Calculated properties

- AgSbS2 (Pnma, orthorhombic): r²SCAN shear modulus 13.5 GPa, tensile modulus 36.3 GPa, Poisson's ratio (μ) 0.34, theoretical density 5.10 g/cc, inverse volume compressibility 36.9 GPa, universal anisotropic index 0.82 [expt.: AgSbS2 (miargyrite, C2/c): density = 5.29 g/cm³ (calculated from X-ray cell)]
- titanium tantalum carbide TiTaC2 (R-3m, rhombohedral): PBEsol with spin–orbit coupling plasma energy ħω_p 6.2 eV, Fermi-surface rms of the electron group velocity 0.72 ×10⁶ m/s, ħω_ln 36 meV, coupling-weighted RMS phonon energy 50 meV, λ⟨(ħω)²⟩ 1200 meV², median phonon energy weighted by α²F(ω)/ω 36 meV
- actinium manganese tin oxide Ac2MnSnO6 (C2/m, monoclinic): HSE computed Eg^dir 3.02 eV, computed SOC-corrected band gap 3.03 eV
- ilmenite-type NaNbO3 (R-3, rhombohedral): r²SCAN theoretical density 4.251 g/cc, average nearest-neighbour interatomic distance 1.983 Å, a-axis length 5.342 Å, c-axis lattice parameter 15.54 Å, Na-site bond length averaged over the 5 nearest neighbours 2.392 Å [expt.: a = 5.335, c = 15.611 Å (powder, Powder X-ray Rietveld refinement); NaNbO3 (orthorhombic, Pbcm): density = 4.55 g/cm³]
- strontium iridium zinc germanide Sr2Ir3ZnGe4 (P-4m2, tetragonal): r²SCAN CIE 1976 lightness 77, a* value 3, color parameter b* 4, CIELAB chroma C* 4
- SrAt2 (P-3m1), at 300 K: r²SCAN+rVV10 median vg of heat-carrying phonons along the κ_max direction 0.82 km/s, median τph (heat carriers, highest-κ direction) 12 ps
- Sc6SbAs2S3 (C2/m, monoclinic): r²SCAN EFG Vzz (Sb) 2.60 ×10²¹ V/m², electric field gradient asymmetry η at the antimony nucleus 0.08, Sb quadrupolar coupling constant CQ (absolute value) 34.2 MHz, position of the highest-frequency peak in the antimony NQR spectrum 10.2 MHz, EFG Vzz (As) 0.64 ×10²¹ V/m², electric field gradient asymmetry η at the arsenic nucleus 0.49
- copper cobalt aluminum oxide CuCoAlO4 (P4_122, tetragonal), temp. 600 K: r²SCAN+U κph 12 W m⁻¹ K⁻¹, isotope-pure lattice thermal conductivity (LTC) 12 W m⁻¹ K⁻¹, κL at 100 nm grain size 7.2 W m⁻¹ K⁻¹, lattice heat diffusivity 3.1 mm²/s, constant-volume volumetric heat capacity ρc_v 3.88 MJ/(m³ K), heat-capacity-weighted anharmonic linewidth-to-frequency ratio in percent 1.7
- cobalt gold oxide CoAuO2 (R-3m, rhombohedral), (01-18) face, NSP calculation: r²SCAN (remark: may be polar) surface energy 1.51 J/m2
- ordered Mg0.125Zn0.875O (Cm, monoclinic): r²SCAN axial thermal expansivity (1/a)(da/dT) at 300 K 2.3 10⁻⁶/K, axial thermal expansivity (1/b)(db/dT) at 300 K 4.8 10⁻⁶/K, coefficient of thermal expansion (CTE) in the c direction at 300 K 3.8 10⁻⁶/K
- Ti2SnP (R3m): r²SCAN imaginary dielectric function ε2 (interband only) at 0.5 eV 36, imaginary dielectric function ε2 (interband only) at 0.75 eV 34, imaginary dielectric function ε2 (interband only) at 1 eV 23, imaginary dielectric function ε2 (interband only) at 1.25 eV 20, imaginary dielectric function ε2 (interband only) at 1.5 eV 22, imaginary dielectric function ε2 (interband only) at 2 eV 21
- NiAgCu2Al6 intermetallic (Cm, monoclinic), Ag_{Al}[0] defect (site 3 of 6), 30-atom simulation cell, with respect to the elemental phases: r²SCAN ΔEf 0.23 eV